Compound & Symmetry & Case & measured & Method & Remark & Result \\
\hline
hexagonal Ga$_{2}$Au$_{2}$ZrLa & P$\bar{6}$m2, hexagonal & - & - & r2SCAN & - & DOS(E$_{F}$) 0.60 per eV per atom \\
monoclinic U$_{2}$ScK$_{3}$Se$_{6}$ & C2/m, monoclinic & - & - & r2SCAN+rVV10 & - & principal EFG component V$_{zz}$ at the Sc site -0.145 ×10²¹ V/m²; electric field gradient asymmetry η at the scandium nucleus 0.23; modulus of the scandium nuclear quadrupole coupling e²Qq/h 0.773 MHz; highest pure quadrupole resonance frequency of scandium 0.165 MHz \\
amorphous Ge$_{20}$As$_{30}$Se$_{50}$ & - & electrons trapped by the film itself, mean over sites & - & HSE06 & this method missed its lab check; a learned potential made the glass & charge-state transition level (0/-) referenced to the VBM 1.27 eV; charge-state transition level (0/-) under the CBM 0.43 eV; charge-state transition level (-/2-) referenced to the VBM 1.15 eV; charge-state transition level (-/2-) under the CBM 0.55 eV; charge-state transition level (0/2-) referenced to the VBM 1.21 eV; charge-state transition level (0/2-) under the CBM 0.49 eV \\
SrMgZnGa2 & I-4m2 & - & - & PET-OMat-S (machine-learned potential) & without LO-TO splitting & highest phonon wavenumber at q = 0 (without LO–TO splitting) 229 1/cm \\
Fm-3m NiSi2(111) on F-43m BP(111)A, fit 3 & - & - & - & r2SCAN+rVV10 & - & shortest interatomic distance across the interface 2.01 Å; dipole-induced potential shift at the interface -1.42 eV \\
trigonal AlGeSb & P$\bar{3}$m1, trigonal & - & - & HSE06 & - & lowest optical phonon frequency at Γ (imaginary shown as negative) 47.82 1/cm \\
tetragonal Fe$_{8}$Sr$_{8}$O$_{23}$ & - & - & - & r2SCAN+U & - & ω$_{p}$ 1.77 eV; Fermi velocity v$_{F}$ (rms) 4.52 ×10⁵ m/s; λ × ρ$_{0}$ 76.1 ×10⁻¹⁶ Ω m²; minimum plasma frequency 1.43 eV; maximum plasma frequency 2.30 eV; ρ$_{0λ}$ along the best axis 53.7 ×10⁻¹⁶ Ω m² \\
orthorhombic TiBaO$_{3}$ & - & tantalum incorporated on the titanium sublattice ($\mathrm{Ta_{Ti}}$) & - & r2SCAN with HSE06 band edges & further charges may be stable; By its imaginary polar vibration the perfect crystal would distort at 0 K, and these numbers are for the undistorted form & charge-state transition level (+/0) referenced to the VBM 3.66 eV \\
hexagonal K$_{3}$Li$_{2}$Ba$_{3}$Al$_{4}$O$_{20}$B$_{6}$F & P$\bar{6}$2c, hexagonal & - & - & r2SCAN & - & ∂E$_{g}$/∂p 48.2 meV/GPa; theoretical band-gap deformation potential dE_g/d ln V -3.64 eV; hydrostatic bulk modulus 75.6 GPa \\
sodalite-type Al$_{6}$Cd$_{4}$O$_{12}$Te & - & - & - & r2SCAN & - & average on-site harmonic force constant for cadmium 128 N/m; average on-site harmonic force constant for aluminum 464 N/m; average on-site harmonic force constant for oxygen 284 N/m; average on-site harmonic force constant for tellurium 109 N/m \\
rhombohedral CuRu$_{2}$Y$_{4}$ & R$\bar{3}$m, rhombohedral & - & - & r2SCAN & - & volume-normalized absorption cross section of a small nanosphere in water (400–700 nm) 19 μm²/μm³; volume-normalized absorption cross section of a small nanosphere in water (700–1350 nm) 5.1 μm²/μm³ \\
tetragonal TiPrGe & P4/nmm, tetragonal & +1.6% biaxial strain in the (100) plane & unstrained TiPrGe (P4/nmm): volume = 22.24 Å³/atom (diffraction) & PBEsol & - & cell volume per atom 21 Å3/atom \\